Calculated properties

Formula  Space group  experiment  Theory  Result
Sc4HfRu  P4/mmm, No. 123  -  r2SCAN  shear modulus of elasticity 37.5 GPa; Young's modulus (Y) 96.6 GPa; transverse contraction ratio 0.29; density 5.80 g cm⁻³; bulk modulus B 75.0 GPa; universal anisotropy factor AU 0.86
YBeSi  I41md  -  r2SCAN  shear modulus of elasticity 87 GPa; Young's modulus (Y) 201 GPa
NaHf2V2Ge2O  P4/nmm, No. 129  -  r2SCAN  shear modulus of elasticity 58 GPa; Young's modulus (Y) 148 GPa
Co6Sn2B  Fm-3m, No. 225  -  r2SCAN  shear modulus of elasticity 60 GPa; Young's modulus (Y) 161 GPa
Sc3ZnGa3  Cmcm, No. 63  -  r2SCAN  shear modulus of elasticity 44 GPa; Young's modulus (Y) 112 GPa
Rh2Ir7  P-31m, No. 162  -  r2SCAN  shear modulus of elasticity 224 GPa; Young's modulus (Y) 556 GPa; transverse contraction ratio 0.24; density 20.3 g cm⁻³; bulk modulus B 358 GPa; universal anisotropy factor AU 0.19
KCu2TaSe4  Ama2, No. 40  -  r²SCAN+rVV10  shear modulus of elasticity 12.2 GPa; Young's modulus (Y) 31.9 GPa; transverse contraction ratio 0.30; density 5.44 g cm⁻³; bulk modulus B 26.3 GPa; universal anisotropy factor AU 1.1
Sc4NiRh3  P4/mmm, No. 123  -  r2SCAN  shear modulus of elasticity 53.2 GPa; Young's modulus (Y) 142 GPa; transverse contraction ratio 0.33; density 6.96 g cm⁻³; bulk modulus B 140 GPa; universal anisotropy factor AU 0.22
Y2In5Ge  Pmmm, No. 47  -  r2SCAN  shear modulus of elasticity 23.0 GPa; Young's modulus (Y) 61.4 GPa; transverse contraction ratio 0.34; density 7.18 g cm⁻³; bulk modulus B 62.5 GPa; universal anisotropy factor AU 0.28
Y4P3  R-3m  -  r²SCAN+rVV10  shear modulus of elasticity 42.9 GPa; Young's modulus (Y) 107 GPa; transverse contraction ratio 0.25; density 4.26 g cm⁻³; bulk modulus B 69.3 GPa; universal anisotropy factor AU 0.07
CoNi2Zn3  Cmmm, No. 65  -  r2SCAN  shear modulus of elasticity 66.2 GPa; Young's modulus (Y) 174 GPa; transverse contraction ratio 0.32; density 8.76 g cm⁻³; bulk modulus B 157 GPa; universal anisotropy factor AU 3.0
Sc2CSb  P63/mmc  -  r2SCAN  shear modulus of elasticity 62 GPa; Young's modulus (Y) 157 GPa
MgTi2CN2  P-3m1, No. 164  -  r2SCAN  shear modulus of elasticity 177 GPa; Young's modulus (Y) 422 GPa
zinc telluride  P63mc, No. 186  ZnTe (F-43m): shear modulus 23.5 GPa, Young's modulus 61.1 GPa, Poisson's ratio 0.3 (isotropic average of measured elastic constants), bulk modulus 51 GPa; ZnTe (zincblende, F-43m): density 5.72 g/cm³ (300 K)  r²SCAN+rVV10  shear modulus of elasticity 25.0 GPa; Young's modulus (Y) 64.8 GPa; transverse contraction ratio 0.29; density 5.70 g cm⁻³; bulk modulus B 52.2 GPa; universal anisotropy factor AU 0.15
sodium tetracyanoborate  Fd-3m, No. 227  -  r2SCAN  shear modulus of elasticity 2 GPa; Young's modulus (Y) 7 GPa
CsAgTeS3  P21/c, No. 14  -  r²SCAN+rVV10  shear modulus of elasticity 11.3 GPa; Young's modulus (Y) 28.6 GPa; transverse contraction ratio 0.27; density 4.43 g cm⁻³; bulk modulus B 20.2 GPa; universal anisotropy factor AU 0.87